Calculated properties

CuPtWO6 in Pc, monoclinic
functional: r2SCAN
convex hull distance ΔE_hull: 71 meV atom⁻¹
cohesive energy per atom: 5.18 eV/atom
crystallographic density D_x: 9.13 g cm⁻³
formation energy E_f calculated with spin–orbit coupling (SOC): -1.343 eV/atom

AcVO3 in Pm-3m, cubic
functional: r2SCAN
theoretical bandgap: 0.0 eV

orthorhombic GeSe(100) on hexagonal MoTe2(0001)
functional: r²SCAN+rVV10 with HSE06 band edges
hole barrier from GeSe into MoTe2: 0.26 eV
electron barrier from MoTe2 into GeSe: 0.38 eV

ThSi2-type YSi2 in I41/amd
functional: PBEsol, harmonic
lowest non-acoustic phonon frequency at Γ using the PBEsol functional (negative values denote imaginary modes): 106 cm-1
highest Γ-point phonon frequency without LO-TO splitting (PBEsol): 445 cm-1
lowest phonon frequency at cell-doubling q-points (PBEsol, negative if imaginary): 57 cm-1
GGA-PBEsol frequency of the leading phonon instability (negative, 0 if absent): 0 cm-1
PBEsol highest phonon frequency ω_max: 445 cm-1
PBEsol mean phonon frequency ⟨ω⟩: 220 cm-1

Zn0.109Cd0.891S in F-43m, random alloy
functional: r2SCAN
volume: 25 Å3/atom

cubic FeNi3(110) on top of cubic BaSnO3(110)
functional: r²SCAN+rVV10
remark: this method failed a lab check: work of separation
separation work: 2.13 J/m2

Mg2Ge0.971C0.029 in Fm-3m, cubic, disordered solid solution
functional: HSE06
theoretical band gap with SOC: 0.46 eV
theoretical minimum of E_c(k) − E_v(k) over the k-points evaluated: 1.70 eV
theoretical E_g bowing factor: 0.69 eV

Cs4Mg3H10 in Cmce, orthorhombic
functional: r2SCAN
vibrational free energy at 50 K: 99 meV atom⁻¹
vibrational free energy at 100 K: 96 meV atom⁻¹
vibrational free energy at 200 K: 83 meV atom⁻¹
vibrational free energy at 298 K: 65 meV atom⁻¹
vibrational free energy at 600 K: -20 meV atom⁻¹
vibrational free energy at 1000 K: -182 meV atom⁻¹

CaCuCl4 in P21/c, monoclinic
functional: r²SCAN+U+rVV10
Cu magnetic moment: 0.61 Bohr magnetons

Hf2N2O in I4/mmm, tetragonal
functional: r2SCAN
Voigt–Reuss–Hill shear modulus: 46.05 GPa
aggregate Young's modulus Y (VRH): 126.9 GPa
elastic modulus C11: 215.2 GPa
elastic modulus C12: 151.4 GPa
elastic modulus C13: 137.2 GPa

Bi3InMo2O12 in C2/c, monoclinic
functional: r2SCAN
band-gap shift per unit pressure: -96.4 meV/GPa
theoretical band-gap deformation potential dE_g/d ln V: 6.11 eV
theoretical hydrostatic deformation potential of the lowest direct gap (dE/d ln V): 6.30 eV
bulk modulus (K): 63.4 GPa

HgSb2, (110)-oriented slab, about 10 Å thick, with P for the outermost Sb
functional: HSE06
workfunction: 4.9 eV

Pd4AuB in C2/c, monoclinic
functional: r2SCAN
elastic tensor component C44: 52.3 GPa
elastic tensor component C55: 57.3 GPa
elastic tensor component C66: 48.6 GPa
elastic tensor component C15: 2.9 GPa
elastic tensor component C25: 6.7 GPa
elastic tensor component C35: 9.7 GPa

HgSnS(100) slab in P21/m, monoclinic, terminated by Hg over Sn
functional: r²SCAN+rVV10
outward relaxation of surface Hg atoms relative to the slab center: -0.07 angstrom

Sm2OS2 in P21/c, monoclinic, at 300 K
functional: r2SCAN
lattice thermal conductivity κ_L of an individual 100 nm crystallite along the a axis: 2.1 W/(m·K)
grain-interior phonon thermal conductivity parallel to b at 100 nm grain size: 2.7 W/(m·K)
intragrain lattice thermal conductivity along c for a grain size of 100 nm: 2.4 W/(m·K)

ZnB2O4 in C2/c, at 300 K
functional: r2SCAN
phonon frequency below which 50% of the heat is carried: 112 cm-1
phonon frequency below which 90% of the heat is carried: 514 cm-1

kyanite (Al2SiO5) in P-1, triclinic
functional: HSE06
lattice parameter a: 5.572 angstrom
unit-cell parameter b: 7.125 angstrom
lattice constant c: 7.849 angstrom
measured: a = 7.126, b = 7.852, c = 5.572 Å (single crystal, single-crystal X-ray diffraction, on the paper's own axes)

BaVC in P42/mmc
functional: r2SCAN
formation enthalpy: 0.4 eV/atom

InNbSeS in P3m1, trigonal
functional: r2SCAN
shear modulus G: 25.4 GPa
Young's modulus E: 65.1 GPa
Poisson ratio: 0.28
crystallographic density D_x: 5.92 g cm⁻³
bulk modulus (K): 48.6 GPa

KRaGdWO6 in F-43m, cubic
functional: r2SCAN
DOS effective mass m_d* of the conduction band: 1.3 m_e
CB effective density of states at 300 K: 3.9e+19 cm⁻³
energy separation to the next conduction band of the same spin: 0.77 eV
energy separation to the opposite-spin conduction band minimum: 0.15 eV
hole effective mass: 3.1 m_e
density of states effective mass of holes: 9.9 m_e

CaMg5Pt2 in Immm
functional: r2SCAN
R at λ = 450 nm: 65 %
R at λ = 550 nm: 69 %
R at λ = 633 nm: 74 %
R at λ = 650 nm: 74 %

antifluorite Mg2Si, P on the Si site (P_Si)
functional: r²SCAN with HSE06 band edges
remark: further charges may be stable
(1+/0) CTL above the VBM: 0.55 eV
(1+/0) CTL below the CBM: 0.01 eV

Mg2Zn3SeS4 in Cmc21, orthorhombic
functional: r2SCAN
ε_∞: 4.82
frequency of the softest optical mode at the Brillouin-zone center: 69 cm-1
maximum zone-center phonon frequency with LO-TO splitting: 408 cm-1

Co4RhAl5 in P4/mmm, tetragonal
functional: r2SCAN
bulk modulus: 189 GPa

Ca2PdSn in Amm2, orthorhombic
functional: r2SCAN
bulk modulus: 39 GPa

BaAu2Sn2 in P4/nmm, tetragonal
functional: r2SCAN
Δa/a_0 in percent at a ΔV/V_0 of 1%: 0.43
linear strain along c (%) per 1% increase in volume: 0.14

Sr2BiPoO6 in P21/c, monoclinic
functional: r2SCAN
minimum polonium–oxygen bond distance d_min: 2.19 angstrom
minimum bismuth–oxygen bond distance d_min: 2.27 angstrom
minimum strontium–oxygen bond distance d_min: 2.51 angstrom

Sn4GeTe5 in I4, electrons
functional: r²SCAN + SOC
remark: The undoped crystal's own electrons and holes change the coefficient by 10 μV/K or more up to 10¹⁹ per cm³ at 600 K and up to 10²⁰ at 900 K, and the second set's often at heavier doping and lower temperature too. Those values, of which some even have their sign reversed, hang on the gap, and on giving electrons and holes the same relaxation time. r2SCAN usually makes a gap too narrow. HSE06 gives these bands a gap of 0.35 eV
thermopower S with 1e+18 carriers/cm³ at 300 K: -386 uV/K
thermopower S with 1e+19 carriers/cm³ at 300 K: -203 uV/K
thermopower S with 1e+20 carriers/cm³ at 300 K: -94 uV/K
thermopower S with 1e+21 carriers/cm³ at 300 K: -59 uV/K

Ca2AsP in P3m1, trigonal
functional: r²SCAN+rVV10
electron occupation of the 4s subshell per arsenic atom: 1.8
centroid of the occupied As 4s PDOS (E_VBM = 0): -10.43 eV
electron occupation of the 4p subshell per arsenic atom: 4.4
centroid of the occupied As 4p PDOS (E_VBM = 0): -2.28 eV
electron occupation of the 3p subshell per phosphorus atom: 4.5
centroid of the occupied P 3p PDOS (E_VBM = 0): -2.39 eV

L12 Ni3Sn in Pm-3m, +1.5% biaxial strain in the (001) plane
functional: PET-MAD-S 1.6 (machine-learned potential)
lowest q = 0 optical phonon frequency ν_opt (minus sign if imaginary): 142.5 cm-1

Ti5Se4 in I4/m, tetragonal
functional: r2SCAN
formation enthalpy: -1.2 eV/atom

Na2PaPuSe4 in P2/m, monoclinic
functional: r²SCAN+rVV10
average atomic basin volume of sodium from Bader analysis: 9.5 Å3
average atomic basin volume of protactinium from Bader analysis: 22.1 Å3
average atomic basin volume of plutonium from Bader analysis: 22.0 Å3
average atomic basin volume of selenium from Bader analysis: 36.4 Å3